We ran DFT-PBEsol on a (001) slab of EuPtGe [No. 198] (9.7 Å thin film) and found that its calculated band-gap energy is 0.00 eV. Measurements on bulk EuPtGe (P213) find a band gap of 0 eV (metallic, no gap).
We ran r2SCAN+rVV10 on a learned potential's paths on diffusion of interstitial Ca in Ca$_4$Bi$_2$O [No. 139] (ion charge: 2, path: the easiest) and found that its migration energy ΔE$_m$ is 0.75 eV.
We ran r2SCAN+rVV10 shifted to the HSE06 gap on AlC$_4$N$_2$H$_4$Br$_3$ [No. 15] and found that its refractive index at 589 nm at 34° to the c axis is 1.84, its refractive index for 589 nm light polarised parallel to the b-axis is 1.87 and its index of refraction at 47° to the a-axis for a wavelength of 589 nm is 1.91.
When Sr$_2$DyMoO$_6$ [No. 14] is calculated with r2SCAN+U, the C$_{11}$ is 228 GPa, the C$_{12}$ is 126 GPa, the C$_{13}$ is 98.0 GPa, the C$_{22}$ is 222 GPa, the C$_{23}$ is 88.0 GPa and the C$_{33}$ is 243 GPa.
We ran DFT-HSE06 on a nearest-neighbor Mg$_\text{In}$–Mg$_\text{In}$ pair in zinc-blende InP [No. 216] and found that its total magnetic moment in charge state -2 is 0 Bohr magnetons.
We ran r2SCAN+rVV10 on Mo0.5W0.5S2 on PtS2 and found that its interlayer adhesion energy is 16.08 meV Å⁻², its interlayer distance is 3.401 Å and its potential step due to the interface dipole is -0.013 eV.
We ran r2SCAN+rVV10 with HSE06 band edges on a palmierite-type barium orthovanadate (01-12)/tetragonal tin dioxide (100) stack and found that its band offset VBM(film) − VBM(substrate) is 0.940 eV and its band offset CBM(film) − CBM(substrate) is 3.43 eV.
When La2BC2 [C2/m] is calculated with DFT-r2SCAN, the electric field gradient V$_{zz}$ at La is 22.3 ×10²¹ V/m², the EFG asymmetry parameter η at the La site is 0.08, the magnitude of e²qQ/h at the La site is 111 MHz, the La NQR frequency ν$_{NQR}$ (highest line) is 23.8 MHz, the electric field gradient V$_{zz}$ at B is -3.05 ×10²¹ V/m² and the EFG asymmetry parameter η at the B site is 0.01.
When Na3MnCr3Se8 [R-3m] is calculated with DFT-r2SCAN, the ΔE$_{hull}$ is 0.0 meV/atom, the atomization energy per atom is 3.50 eV per atom and the D$_{calc}$ is 4.63 g cm⁻³.
When Ca2ZrO4 [Pbam] is calculated with DFT-r2SCAN, the volume is 13.2 Å³ per atom.
We ran DFT-r2SCAN on CoRuP$_2$ [No. 31] and found that its D$_{calc}$ is 7.35 g cm⁻³, its energy relative to the most stable decomposition products is 25 meV/atom, its atomization energy per atom is 5.01 eV per atom and its N(E$_F$) is 0.24 per eV per atom.
When Au$_2$CuIn$_2$Sn [No. 160] is calculated with DFT-HSE06, the heat of formation is -0.14 eV per atom.
We ran DFT-r2SCAN on a (110) slab of γ-LiBO$_2$ and found that its surface ionisation energy is 6.79 eV.
When Hg$_4$SSe$_2$Te [No. 160] ((10-10) plane strained biaxially by +0.75%) is calculated with DFT-r2SCAN, the volume is 30.4 Å³ per atom.
We ran r2SCAN+rVV10 on a film of orthorhombic hafnium pentatelluride (010) on cubic rubidium oxide (111) (remark: this method failed a lab check: work of separation) and found that its work of separation is 0.373 J m-2.
We ran MS0 on A15 Nb$_3$In (at 3 gigapascals) and found that its volume is 18.1 Å³ per atom. In experiments on Nb3In (Pm-3n) at ambient pressure, the volume is 18.64 Å³/atom (diffraction).
When CsTmCoS$_3$ [No. 63] is calculated with DFT-HSE06, the ion-clamped dielectric constant is 4.79, the optical refractive index is 2.19, the double refraction is 0.342, the sub-gap reflectivity R is 0.139 and the electronic dipole polarizability is 20.5 Å³ per formula unit.
When Na$_2$NiFeF$_7$ [No. 74] is calculated with r2SCAN+U, the C$_{44}$ is 43.7 GPa, the C$_{55}$ is 29.6 GPa and the C$_{66}$ is 39.5 GPa.
When C$_{20}$H$_{24}$Cl$_2$N$_8$Ru [No. 79] is calculated with r2SCAN+rVV10, the electric field gradient V$_{zz}$ at Ru is 8.71 ×10²¹ V/m², the EFG asymmetry parameter η at the Ru site is 0.00, the magnitude of e²qQ/h at the Ru site is 96.9 MHz and the Ru NQR frequency ν$_{NQR}$ (highest line) is 29.1 MHz.
We ran DFT-r2SCAN on AuTl$_3$Bi [No. 136] and found that its volume is 29.2 Å³ per atom.
We ran r2SCAN+rVV10 on Cs$_3$Ce$_2$PaSe$_6$ [No. 12] and found that its average Bader charge of Cs is 0.76 e, its average Bader charge of Ce is 1.76 e, its average Bader charge of Pa is 2.03 e and its average Bader charge of Se is -1.30 e.
When KMn$_2$O$_4$ [No. 2] is calculated with r2SCAN+U, the Néel temperature T$_N$ is 61 K, the mean-field transition temperature T$_{MF}$ is 188 K, the paramagnetic Curie–Weiss temperature is -20 K, the energy width of the spin-wave spectrum is 40 meV and the fastest spin-wave speed is 3.4 km/s.
When β-K3AlF6 [I4/m] is calculated with PET-OMATPES (a learned potential that was trained on r2SCAN), at its own relaxed structure and not DFT's, the heat of formation is -3.47 eV per atom. When K3AlF6 (I41/a) is measured, the formation enthalpy is -3358.1 kJ/mol.
We ran r2SCAN+U on Ba$_2$MoO$_4$ [No. 71] and found that its magnetic moment is 0.00 μB per atom.